{"formula": "rutile hafnium(IV) oxide", "sg": "P42/mnm", "xc": "PBEsol", "unit cell dimension a [Å]": 4.811, "unit-cell edge length c [Å]": 3.198, "volumetric mass density [g/cm³]": 9.444, "mean NN distance [Å]": 2.076, "average distance between Hf and its 6 nearest neighbours [Å]": 2.077, "measured": "HfO2 (phase not stated): density 10.108 g/cm³ (X-ray diffraction)"}
{"formula": "L12 AuCu3", "sg": "Pm-3m", "xc": "PBEsol", "unit cell dimension a [Å]": 3.715, "volumetric mass density [g/cm³]": 12.55, "mean NN distance [Å]": 2.627, "average distance between Au and its 12 nearest neighbours [Å]": 2.627, "measured": "a = 3.75 Å (L1_2)"}
{"formula": "Ru2CuAl", "sg": "Pmm2", "xc": "PBEsol", "unit cell dimension a [Å]": 2.746, "b-axis lattice constant [Å]": 4.156, "unit-cell edge length c [Å]": 4.598, "volumetric mass density [g/cm³]": 9.261, "mean NN distance [Å]": 2.586}
{"formula": "TaMoS4", "sg": "Pmmn", "case": "Se-on-S substitution (Se_{S}) (next to 1 Mo and 2 Ta), substitution level 1/16", "xc": "r²SCAN+D3(BJ)", "unit cell dimension a [Å]": 3.264, "b-axis lattice constant [Å]": 12.24, "unit-cell edge length c [Å]": 5.658, "average of the 3 shortest interatomic distances from the doping site [Å]": 2.565, "relative change in volume per atom [%]": 1.001}
{"formula": "rock-salt rubidium chloride", "sg": "Fm-3m", "xc": "PBEsol", "unit cell dimension a [Å]": 6.540, "volumetric mass density [g/cm³]": 2.871, "mean NN distance [Å]": 3.270, "average distance between Cl and its 6 nearest neighbours [Å]": 3.270, "measured": "a = 6.53 Å (NaCl type), density 2.76 g/cm³ (NaCl type)"}
{"formula": "stishovite (silicon(IV) oxide)", "sg": "P42/mnm", "case": "under 7.5 GPa pressure", "xc": "PBEsol", "unit cell dimension a [Å]": 4.154, "unit-cell edge length c [Å]": 2.670, "volumetric mass density [g/cm³]": 4.332, "mean NN distance [Å]": 1.759, "d_min(Si–first shell) [Å]": 1.759, "distance from Si to its farthest first-shell neighbor [Å]": 1.792, "measured": "SiO2 (P42/mnm) at ambient pressure: a = 4.177, c = 2.666 Å (diffraction); SiO2 (stishovite, P42/mnm) at ambient pressure: density 4.285 g/cm³ (296 K, X-ray diffraction)"}
{"formula": "CdS", "sg": "Cmc21", "xc": "PBEsol", "unit cell dimension a [Å]": 4.130, "b-axis lattice constant [Å]": 7.152, "unit-cell edge length c [Å]": 6.721, "volumetric mass density [g/cm³]": 4.834, "mean NN distance [Å]": 2.525, "average distance between Cd and its 4 nearest neighbours [Å]": 2.526, "measured": "CdS (greenockite, P63mc): density 4.8 g/cm³ (specific gravity of mineral)"}
{"formula": "rock-salt scandium monophosphide", "xc": "PBEsol", "unit cell dimension a [Å]": 5.248, "volumetric mass density [g/cm³]": 3.490, "mean NN distance [Å]": 2.624, "average distance between P and its 6 nearest neighbours [Å]": 2.624, "measured": "a = 5.312 Å (X-ray diffraction), density 3.364 g/cm³ (X-ray)"}
{"formula": "ScGaO3", "sg": "C2/m", "xc": "PBE", "unit cell dimension a [Å]": 12.96, "b-axis lattice constant [Å]": 3.194, "unit-cell edge length c [Å]": 6.005, "volumetric mass density [g/cm³]": 4.453, "mean NN distance [Å]": 1.908, "conventional unit cell angle β [°]": 102.4}
{"formula": "Si2CGe", "sg": "Pmn21", "case": "Al-on-Si substitution (Al_{Si}) (3-fold site), doped with 25% aluminum", "xc": "PBEsol", "unit cell dimension a [Å]": 3.234, "b-axis lattice constant [Å]": 7.212, "unit-cell edge length c [Å]": 5.187, "average of the 3 shortest interatomic distances from the doping site [Å]": 2.023, "relative change in volume per atom [%]": 2.288}
{"formula": "aluminium (Al)", "xc": "PBEsol", "unit cell dimension a [Å]": 4.015, "volumetric mass density [g/cm³]": 2.770, "mean NN distance [Å]": 2.839, "measured": "a = 4.05 Å, density 2.7 g/cm³ (fcc)"}
{"formula": "antifluorite dipotassium monosulfide", "case": "+3% uniaxial deformation along [111]", "xc": "PBEsol", "unit cell dimension a [Å]": 7.375, "volumetric mass density [g/cm³]": 1.827, "mean NN distance [Å]": 3.174, "d_min(K–first shell) [Å]": 3.174, "distance from K to its farthest first-shell neighbor [Å]": 3.253, "mean transverse strain ε_trans [%]": -0.882, "measured": "unstrained K2S (cubic, Fm-3m): a = 7.406 Å, density 1.74 g/cm³ (298 K)"}
{"formula": "WMo3", "sg": "P4/mmm", "xc": "PBEsol", "unit cell dimension a [Å]": 3.136, "unit-cell edge length c [Å]": 6.273, "volumetric mass density [g/cm³]": 12.70, "mean NN distance [Å]": 2.715}
{"formula": "RuIrAgCu", "sg": "P3m1", "xc": "PBEsol", "unit cell dimension a [Å]": 2.704, "unit-cell edge length c [Å]": 8.828, "volumetric mass density [g/cm³]": 13.80, "mean NN distance [Å]": 2.627}
{"formula": "B2 WMo", "sg": "Pm-3m", "xc": "PBEsol", "unit cell dimension a [Å]": 3.144, "volumetric mass density [g/cm³]": 14.95, "mean NN distance [Å]": 2.723}
{"formula": "AlB2-type scandium diboride", "sg": "P6/mmm", "xc": "PBEsol", "unit cell dimension a [Å]": 3.127, "unit-cell edge length c [Å]": 3.491, "volumetric mass density [g/cm³]": 3.739, "mean NN distance [Å]": 2.041, "average distance between Sc and its 12 nearest neighbours [Å]": 2.511, "measured": "a = 3.148 Å (AlB2 type, X-ray powder diffraction), density 3.665 g/cm³ (AlB2 type, calculated from lattice constants, X-ray)"}
{"formula": "Fe2AlB2 MAB phase", "xc": "PBE", "unit cell dimension a [Å]": 2.915, "b-axis lattice constant [Å]": 11.02, "unit-cell edge length c [Å]": 2.852, "measured": "a = 2.926, b = 11.028, c = 2.866 Å (powder X-ray diffraction, on the paper's own axes)"}
{"formula": "PbAl2TiO6", "sg": "I-42m", "case": "under 10 GPa pressure", "xc": "PBE", "unit cell dimension a [Å]": 5.169, "unit-cell edge length c [Å]": 7.368, "volumetric mass density [g/cm³]": 6.832, "mean NN distance [Å]": 1.960}
{"formula": "W3Mo2", "sg": "I4/mmm", "xc": "PBEsol", "unit cell dimension a [Å]": 3.144, "unit-cell edge length c [Å]": 15.72, "volumetric mass density [g/cm³]": 15.88, "mean NN distance [Å]": 2.721}
{"formula": "WC-type tantalum(III) nitride", "case": "+1.5% uniaxial deformation along [0001]", "xc": "r²SCAN", "unit cell dimension a [Å]": 2.929, "unit-cell edge length c [Å]": 2.928, "volumetric mass density [g/cm³]": 14.88, "mean NN distance [Å]": 2.237, "d_min(Ta–first shell) [Å]": 2.237, "distance from Ta to its farthest first-shell neighbor [Å]": 2.237, "measured": "unstrained TaN (P-6m2): a = 2.938, c = 2.883 Å (diffraction); unstrained TaN (phase not stated): density 13800 kg/m³"}
{"formula": "Heusler HfPd2Al", "xc": "PBEsol", "unit cell dimension a [Å]": 6.347, "volumetric mass density [g/cm³]": 10.87, "mean NN distance [Å]": 2.748, "d_min(Al–first shell) [Å]": 2.748, "distance from Al to its farthest first-shell neighbor [Å]": 2.748, "measured": "a = 6.376 Å (polycrystal, powder XRD)"}
{"formula": "FePO4", "sg": "Cmcm", "case": "no spin", "xc": "r²SCAN", "unit cell dimension a [Å]": 5.081, "b-axis lattice constant [Å]": 7.647, "unit-cell edge length c [Å]": 5.945, "volumetric mass density [g/cm³]": 4.337, "mean NN distance [Å]": 1.591, "measured": "FePO4 (Cmcm): a = 5.231, b = 7.774, c = 6.333 Å (neutron powder diffraction, on the paper's own axes); FePO4 (ε, Cmcm): density 3.84 g/cm³ (metastable high-pressure polymorph)"}
{"formula": "TaNbV3Mn", "sg": "R3m", "case": "+2% (0001) biaxial strain", "xc": "PBE", "unit cell dimension a [Å]": 5.143, "unit-cell edge length c [Å]": 11.75, "volumetric mass density [g/cm³]": 8.909, "mean NN distance [Å]": 2.592, "d_min(Nb–first shell) [Å]": 2.862, "distance from Nb to its farthest first-shell neighbor [Å]": 3.127}
{"formula": "CdTeMoO6", "sg": "P-421m", "xc": "r²SCAN+D3(BJ)", "unit cell dimension a [Å]": 5.265, "unit-cell edge length c [Å]": 9.014, "volumetric mass density [g/cm³]": 5.742, "mean NN distance [Å]": 1.861, "mean layer spacing [Å]": 9.014, "measured": "a = 5.284, c = 9.059 Å (powder X-ray diffraction), density 5.59 g/cm³ (tetragonal, directly measured density)"}